{"formula": "CsCd2BO3Cl2", "sg": "R32", "xc": "DFT-LDA", "conduction-band effective mass [m_0]": 0.50}
{"formula": "MgV2O2F6", "sg": "P1", "xc": "r2SCAN+U", "conduction-band effective mass [m_0]": 1.90}
{"formula": "thallium arsenic selenide", "sg": "R3m", "xc": "r2SCAN+rVV10", "conduction-band effective mass [m_0]": 0.33}
{"formula": "K4As3 (potassium arsenide)", "sg": "Cmcm", "xc": "r2SCAN+rVV10", "conduction-band effective mass [m_0]": 0.69}
{"formula": "Bi2O2Se", "sg": "I4/mmm", "case": "+1.5% uniaxial strain along [100]", "measured": "unstrained Bi2O2Se (I4/mmm): electron mass 0.13 m_e (in the basal plane, Shubnikov-de Haas oscillations)", "xc": "OFR2", "remark": "doubtful: the result may have an error that comes from the set-up or the analysis", "conduction-band effective mass [m_0]": 0.17}
{"formula": "RbK2Ag3C6 (rubidium potassium silver carbide)", "sg": "C2/m", "xc": "HSE06 hybrid DFT", "conduction-band effective mass [m_0]": 0.61}